Calculated properties

As measured, MnB2 (P6/mmm) has a work function of 4.14 eV (probably effective work function, thermionic emission). When ReB2-type MnB2 (11-22) is calculated with r2SCAN, the E_vac − EF is 3.62 eV.
We ran r2SCAN on triclinic MgZnSeS (P1, no. 1) (+1.2% biaxial strain in the (001) plane) and found that its theoretical direct band gap is 2.449 eV.
We ran r2SCAN on beta-CdC2O4 (at 300 K) and found that its median heat-carrier speed is 2.8 km/s and its thermal-conductivity-weighted median phonon lifetime is 6.5 ps.
As measured, Sb2Se3 (orthorhombic, Pnma) has a smallest direct gap of 1.17 eV (298 K). As measured, Sb2Se3 (phase not stated) has a band gap of 1.2 eV (direct, approximate value). We ran GW (G₀W₀@r2SCAN) on monoclinic Sb2Se3 (C2/m, no. 12) and found that its theoretical minimum direct band gap is 1.00 eV, its quasiparticle weight at the valence band maximum is 0.76, its QP weight at the CBM is 0.78, its theoretical Eg (with SOC) is 0.82 eV and its theoretical lowest direct bandgap including spin-orbit interaction is 0.93 eV.
We ran r2SCAN on a TaPt2/gallium nitride (0001) Schottky contact and found that its interface energy is 1.72 J m⁻².
We ran r2SCAN+U+rVV10 on CuC2S2O6F6 (P-1) and found that its interlayer sliding barrier is 1.50 meV/Å² and its sliding barrier ΔE_slide (larger value if there are two inequivalent gaps) is 1.50 meV/Å².
When orthorhombic Mg3RuGa2 (Immm, no. 71) is calculated with r2SCAN, the theoretical band gap Eg is 0.00 eV.
We ran r2SCAN+rVV10 on ZrTiSe4 (P2/m) and found that its colour parameter L* is 69, its CIELAB a* is 4, its CIELAB yellow-blue coordinate b* is 17 and its C* value in CIELAB color space is 18.
When a silicon substitutional on gallium in orthorhombic CaGa2O4 (Pna2_1, no. 33) (site 4a at 0.09 0.69 0.67, in the growth that favours it most) is calculated with r2SCAN with HSE06 band edges (remark: further charges may be stable), the formation energy in the +1 charge state with the Fermi level at the valence band maximum is -3.54 eV.
We ran an estimate of Ce³⁺'s light (PBEsol ΔSCF and a learned potential's force constants) on cubic Cs2NaLaH6 (Fm-3m, no. 225) and found that its Ce(III) luminescence Stokes shift (est.) is 0.28 eV and its estimated FWHM of each of the two Ce³⁺ emission bands at 300 K is 327 meV.
When TlCu2MnTe4 (I-42m) is calculated with r2SCAN+rVV10, the local magnetic moment on Cu is -0.09 μB, the local magnetic moment on Mn is 4.14 μB and the local magnetic moment on Te is -0.05 μB.
We ran HSE06 on a native sulfur interstitial in tetragonal Al2CS (P-4m2, no. 115) and found that its (2+/+) double donor level above the valence band is 0.49 eV and its (2+/+) double donor level below the conduction band is 0.70 eV.
When rhombohedral Zr2VFe3 (R-3m, no. 166) (at 16 GPa) is calculated with r2SCAN+rVV10 (remark: doubtful), the total magnetic moment per atom is 0.57 μB per atom.
We ran PET-OMat-S (machine-learned potential) on monoclinic Rb2BaSn2Se4 (C2/m, no. 12) and found that its formation energy is -1.06 eV/atom.
When Sr2FeGa3 (P63/mmc) is calculated with r2SCAN, the DOS at EF is 0.32 per eV per atom.
We ran r2SCAN+rVV10 on trigonal MnSbTe (P3m1, no. 156) and found that its abs(m_spin) on Mn (SOC) is 3.58 μB and its abs(m_spin) on Sb (SOC) is 0.21 μB.
We ran r2SCAN on the 119Sn Mössbauer spectrum of tetragonal SrRhIrSn2 (P4/nmm, no. 129) and found that its mean IS (vs. CaSnO3 or SnO2) is 1.66 mm/s.
When rhombohedral SrEu2(AsO4)2 (R-3m, no. 166) is calculated with HSE06, the theoretical minimum direct band gap is 2.43 eV.
When VOs (Pm-3m) is calculated with r2SCAN, the bare Drude plasma energy is 6.83 eV, the lowest plasmon energy ħω_pl is 12.14 eV, the fraction of incident sunlight absorbed by an opaque specimen is 40 %, the luminous transmittance T_lum for a 10 nm thin film is 13 % and the average interband ε₂ between 800 and 2500 nm is 15.
When Ba2GaNbO6 (R-3m) is calculated with r2SCAN, the formation energy is -2.90 eV/atom.
We ran r2SCAN on Sr2CaF6 (Immm) (at 300 K) and found that its grain-interior phonon thermal conductivity parallel to a at 100 nm grain size is 4.2 W/(m K), its lattice thermal conductivity κL of an individual 100 nm crystallite along the b axis is 3.8 W/(m K) and its c-axis lattice thermal conductivity of a single 100 nm grain is 3.6 W/(m K).
When tetragonal Mn4CoPtNi4 (P4/m, no. 83) (+2% biaxial strain in the (001) plane) is calculated with PBEsol+DMFT (remark: not the ground state), the max. long-lived d moment (PM state) is 3.452 μB and the highest instantaneous on-site magnetic moment of the d electrons is 3.631 μB.
We ran r2SCAN+D4 on rhombohedral Ir2Si3Te3 (R-3, no. 148) and found that its bulk modulus B is 115 GPa.
When monoclinic Ti4AlSb (C2/m, no. 12) is calculated with r2SCAN, the ⟨q_Bader⟩(Ti) is 0.55 e, the ⟨q_Bader⟩(Al) is -0.72 e and the ⟨q_Bader⟩(Sb) is -1.50 e.